First-principles data

LiSr2TcO6 (P21/c, #14) by HSE -> calculated direct band gap 2.31 eV, calculated Eg^SOC 2.31 eV
thallium antimony ditelluride (R3m, #160) by HSE -> average volume per atom 34.5 Å^3/atom; vs expt.: TlSbTe2 (R-3m): volume = 32.93 Å³/atom (diffraction)
Mg3FeAl9Si5 (P-62m) by r²SCAN -> max. phonon frequency 416 cm-1, mean vibrational frequency 238 cm-1, ΘD from the first moment of the phonon DOS 457 K, largest frequency gap in the phonon band structure 0 cm-1, zero-point vibrational energy 44.3 meV per atom, mass-specific isochoric heat capacity at 298 K 0.777 J/(g K)
Ba3TaN3Cl2 (P63cm, #185) by r²SCAN -> Pugh's ratio B/G 1.96, compressional wave velocity 4.19 km s⁻¹, S-wave velocity VS 2.31 km s⁻¹, mean sound velocity vm 2.57 km s⁻¹, θD 268 K, minimum lattice contribution to the thermal conductivity 0.60 W/(m·K)
Na2ZnGe2Se6 (I4/mcm, #140) by GGA-PBEsol -> formation energy from the elements -0.60 eV/atom
FeTi2O2(PO4)2 (P21/c, #14) by r2SCAN+U (remark: the magnetic order is undecided) -> highest magnetic moment on any atom 3.49 Bohr magnetons, magnetic polarization J 0.27 T, energy of the lowest non-ferromagnetic order relative to the ferromagnetic state 0.0 meV per magnetic atom
TaSe4Cl6 (P-1, #2) by r2SCAN+rVV10 shifted to the HSE06 gap -> calculated onset–gap separation (E_onset − E_gap) 0.52 eV, lowest photon energy with direct absorption coefficient α_dir ≥ 10 μm⁻¹ 2.64 eV, α_direct at λ = 589 nm 1.3 per μm, photovoltaic efficiency limit of a 0.5 μm film from direct optical transitions 13.9 %
Ga5P3Te2S (Pmm2) by r²SCAN (remark: without LO-TO splitting) -> highest phonon wavenumber at q = 0 (without LO–TO splitting) 383 cm-1
Ta4Ru (R-3m) by r²SCAN -> calculated Eg 0.00 eV
V2IrPd3 (Pmm2, #25) by r²SCAN -> average V Bader charge 1.20 e, average Ir Bader charge -0.84 e, average Pd Bader charge -0.52 e
strontium hafnium sulfide (P21/m, #11) by r2SCAN shifted to the HSE06 gap -> refractive index nearly perpendicular to (100) at a wavelength of 589 nm 2.50, n at 589 nm along the indicatrix axis 5° from the crystallographic c axis 2.72, index of refraction along b at a wavelength of 589 nm 2.76
NdPt2Si2 (P4/nmm, #129) by r²SCAN -> shear modulus of elasticity 55.6 GPa, elastic modulus 150 GPa, Poisson ratio (ν) 0.35, density 11 g/cm^3, inverse volume compressibility 160 GPa, elastic anisotropy index Aᵁ 1.3